Task: estimate the r2SCAN+D3(BJ)-ATM result for ordered CuIn0.5Ga0.5Te2 (I-42m, No. 121).
Answer: calculated min. direct gap 0.344 eV
Measurements on CuIn0.5Ga0.5Te2 (alloy, I-42d) find a band gap of 1.27 eV (film, optical absorption).

Q: What does DFT-HSE06 give for Ba3SrAg4Se6 (Cm) (-1% biaxial strain in the (100) plane)?
A: The calculated min. direct gap is 1.982 eV, the ΔE vs. the undeformed cell is 1.395 meV per atom and the mean in-plane normal stress in the tension-positive convention is -0.819 GPa.

Task: estimate the r2SCAN+D3(BJ) result for Ba2 Ca1 O3 (C2/c, No. 15).
Answer: calculated min. direct gap 3.724 eV

Task: estimate the HSE06+D3 result for C4H10 (P21/c).
Answer: calculated min. direct gap 8.519 eV and hole conductivity effective mass (directional harmonic mean) 3.348 mₑ

Task: estimate the DFT (LDA) result for shcherbinaite (V2O5) (remark: doubtful: it relaxed to a cell whose proportions differ from the given one's by over 8%).
Answer: calculated min. direct gap 1.826 eV
Measurements on V2O5 (Pmmn) find a smallest direct gap of 2.3 eV (powder, diffuse reflectance).

Q: What does DFT-HSE06 give for the (010) surface of Fr4RbBr5 (Immm) (14.5 Å film)?
A: The calculated min. direct gap is 4.949 eV.

Task: estimate the GW (G₀W₀@r2SCAN) result for Mg8Te3Se5 (Cm).
Answer: calculated min. direct gap 3.253 eV

Task: estimate the MGGAC result for Ba3 Cd1 O4 (Cmmm, No. 65).
Answer: calculated min. direct gap 2.422 eV

Q: What does GW (G₀W₀@r2SCAN) give for Bi1 La6 O6 Sb1 (Cm, No. 8)?
A: The calculated min. direct gap is 1.794 eV.

Task: estimate the GW (G₀W₀@HSE06) result for rhombohedral Ba2BiSbO6 (+1% biaxial strain in the (0001) plane, other dimensions held).
Answer: calculated min. direct gap 4.458 eV and median optical transition energy 9.033 eV

Q: What does r2SCAN+D3(BJ) give for O4 P1 Sc1 (P21/c, No. 14)?
A: The calculated min. direct gap is 3.875 eV.

Q: What does DD-RSH-CAM give for Ag1 Br2 H1 (I4/mcm, No. 140)?
A: The calculated min. direct gap is 3.597 eV.